First-principles data

Formula & Symmetry & System & Method & Cell volume per atom [Å³/atom] & lab value \\
\hline
Ru₂CoPt₄Cu & P4/mmm & (001) biaxial strain, ε = -0.5% & rVV10 & 15 & - \\
MgCoMn₃O₈ & R-3m & - & r2SCAN+U & 11 & - \\
In2AlN2As & P3m1 & - & r2SCAN & 18 & - \\
Fe₃Pd₃Ni₂ & Pmmm & - & PBEsol & 12 & - \\
Nb3Mo(PO4)6 & R3 & - & r2SCAN+U & 14 & - \\
titanium disulfide & P6₃mc & - & r2SCAN+rVV10 & 20 & TiS2 (C2/m): volume 39.12 Å³/atom (diffraction) \\
Fr₂KAl₃F₁₂ & R-3m & - & r2SCAN & 15 & - \\
antifluorite magnesium silicide & - & - & r2SCAN & 21 & volume 21.22 Å³/atom (diffraction) \\
NbMo₂C₂ & R-3m & - & SG4 & 12 & - \\
SnGe3S2Se2 & R3m & at 3 GPa & r2SCAN & 22 & - \\
LaMn2GeSi & I4mm & no spin & PBEsol & 17 & - \\
Mn₆Ge₂B & P-62m & - & r2SCAN & 13 & - \\
NbNi2As3 & P-6m2 & - & r2SCAN+rVV10 & 15 & - \\
Ta₅Mn₄Ni & P4/mmm & at 8 GPa & r2SCAN & 14 & - \\
Ba₆CaZr(BO₃)₆ & R-3 & - & r2SCAN+rVV10 & 14 & - \\
vanadium dihydride & I4/mmm & - & r2SCAN & 7 & VH2 (Fm-3m): volume 6.49 Å³/atom (diffraction) \\